Formula & Symmetry & Method & Result & lab value \\
\hline
K4Ru2OCl10 & I4/mmm & r²SCAN+rVV10 & mean Bader basin volume (K) 20.4 Å³; mean Bader basin volume (Ru) 12.2 Å³; mean Bader basin volume (O) 11.9 Å³; mean Bader basin volume (Cl) 29.0 Å³ & - \\
manganese gallium selenide & I-42m & r2SCAN & bulk modulus 42 GPa & MnGa2Se4 (low-pressure tetragonal phase, I-4): bulk modulus = 44 GPa (high-pressure X-ray diffraction) \\
La4Ir6O19 & I23 & r2SCAN & bulk modulus 137 GPa & - \\
RbCrCl$_3$ & P-1 & r²SCAN+U+rVV10 & mean electron effective mass 10.00 m_e & - \\